Simulation summary

Bi1 Ga1 La2 (Cmcm)
functional: r²SCAN+rVV10
volume: 32.8 Å³ per atom

MgSnBr4 (P2/m)
functional: r²SCAN+rVV10
volume: 30.2 Å³ per atom

Br1 Cs3 I1 (P2_1/m)
functional: r²SCAN+rVV10
volume: 63.0 Å³ per atom

Mg2 Ni3 Pt3 (Pmmm)
functional: r2SCAN
volume: 13.6 Å³ per atom

ordered Al0.125Sc0.75In0.125N (C2/m)
functional: PET-OMat-S+D3(BJ) (machine-learned potential)
volume: 11.1 Å³ per atom

Al2 As3 B1 (Imm2), -0.5% biaxial strain parallel to (100)
functional: PBEsol
volume: 19.3 Å³ per atom

C1 Fe2 (I4/mcm), under 12 GPa pressure
functional: PET-OMat-S (machine-learned potential)
volume: 8.3 Å³ per atom

Ca7GeTe8F48 (R3m)
functional: r²SCAN0
volume: 18.4 Å³ per atom

Bi3 Rh2 (R-3c)
functional: r2SCAN
volume: 24.1 Å³ per atom

B4 Cr1 Fe1 (P6/mmm)
functional: PET-OMat-S (machine-learned potential)
volume: 7.4 Å³ per atom

S1 Sb2 Te2 (Cm), under 4.5 GPa pressure
functional: r²SCAN+D3(BJ)
volume: 26.4 Å³ per atom

Cs1 F3 Mg1 (Pm-3m), initial symmetry P4/mbm
functional: HSE06
volume: 14.9 Å³ per atom

ordered Zr3Sn0.5Si0.5 (Pm-3)
functional: PBEsol
volume: 20.5 Å³ per atom

half-Heusler TbNiSb
functional: r2SCAN
volume: 21.2 Å³ per atom
measured: volume 21.11 Å³/atom (diffraction)

SeF6 (R-3)
functional: r²SCAN+rVV10
volume: 12.8 Å³ per atom

In1 N3 Sc1 Y1 (P3m1), -0.75% biaxial strain parallel to (10-10)
functional: r2SCAN
volume: 12.8 Å³ per atom